{"compound": "Cs2AgI (cesium silver iodide)", "space_group": "#123", "method": "SevenNet-l3i5 (machine-learned potential)", "bulk modulus [GPa]": 11}
{"compound": "Sc-Rh-Cu-Ag compound Sc4RhCu2Ag", "space_group": "#166", "method": "r2SCAN", "Vzz at the Ag nucleus [×10²¹ V/m²]": -1.41, "EFG asymmetry (Ag)": 0.00}
{"compound": "BaPb4Cl10 (barium lead chloride)", "space_group": "#166", "method": "r²SCAN+rVV10", "effective mass of electrons in the (001) plane [m_0]": 0.60, "electron effective mass me* along the c direction [m_0]": 16}
{"compound": "monoclinic VTe2", "space_group": "C2/m", "system": "(40-1) surface, ending in Te over Te, V, Te and V", "method": "r²SCAN+rVV10", "atom-projected moment m of the V atoms closest to the surface [μB]": 1.44}
{"compound": "Sr6SeTeS4", "space_group": "C2", "method": "HSE06", "average volume per atom [Å^3/atom]": 30}
{"compound": "ZrGe2 (zirconium germanide)", "space_group": "#63", "method": "r2SCAN", "ρ_calc [g/cm³]": 7.17, "formation energy with respect to competing phases [meV per atom]": -43, "cohesion energy [eV per atom]": 5.11, "density of states at the Fermi level [per eV per atom]": 0.26}
{"compound": "InAlI4 (indium aluminum iodide)", "space_group": "#11", "method": "r²SCAN+rVV10", "energy separation ΔE to the next valence band [eV]": 0.23}
{"compound": "La-Mg-Cu compound LaMgCu10", "space_group": "#47", "method": "r2SCAN", "CIELAB lightness L*": 83, "colour parameter a*": 3, "CIELAB b* (+ yellow, − blue)": 7, "metric chroma C*ab": 7}
{"compound": "La3Zn2Sb3O14", "space_group": "#166", "system": "electron carriers", "method": "HSE06 with spin–orbit coupling", "Seebeck coefficient α for a doping density of 1e+18/cm³ at room temperature [uV/K]": -366, "Seebeck coefficient α for a doping density of 1e+19/cm³ at room temperature [uV/K]": -179, "Seebeck coefficient α for a doping density of 1e+20/cm³ at room temperature [uV/K]": -52}
{"compound": "Y2CoSi3", "space_group": "P6/mmm", "method": "r2SCAN", "partial DOS of Y 4d states at EF per eV and Y atom": 0.54, "partial DOS of Co 3d states at EF per eV and Co atom": 0.97, "partial DOS of Si 3p states at EF per eV and Si atom": 0.19}
{"compound": "PbSe2", "space_group": "Pa-3", "system": "holes", "method": "HSE06 with spin–orbit coupling", "maximum PF/τ at room temperature [×10¹⁰ W/(m K² s)]": 3.1, "maximum PF/τ at 600 K [×10¹⁰ W/(m K² s)]": 10, "maximum PF/τ at 900 K [×10¹⁰ W/(m K² s)]": 21}
{"compound": "glassy HfSiO (atomic ratio Hf:Si:O = 16.7:16.7:66.7)", "system": "N incorporated on the O site (N_{O}), arithmetic mean over sites", "method": "HSE06", "remark": "this method failed its lab check; a learned potential made the glass", "effective Hubbard correlation energy U of the defect in the 0 charge state [eV]": 0.62}
{"compound": "C8H14ClNO", "space_group": "#4", "method": "HSE06", "calculated E_gap [eV]": 5.1}
{"compound": "Mn8Co", "space_group": "I4/mmm", "method": "r2SCAN", "E_form [eV per atom]": -0.1}
{"compound": "AgCrTiS4 (silver chromium titanium sulfide)", "space_group": "#3", "method": "r2SCAN", "4d orbital population per Ag atom (occupied states)": 9.8, "silver 4d band centre (filled states only, valence band top at zero) [eV]": -3.68, "3d orbital population per Cr atom (occupied states)": 4.7, "chromium 3d band centre (filled states only, valence band top at zero) [eV]": -2.48, "3d orbital population per Ti atom (occupied states)": 2.6, "titanium 3d band centre (filled states only, valence band top at zero) [eV]": -3.41}
{"compound": "GdIr2", "space_group": "Fd-3m", "method": "HSE06, corrected for spin-orbit coupling", "E_form [eV per atom]": -0.8, "experiment": "formation enthalpy = -210 kJ/mol (powder, direct synthesis calorimetry)"}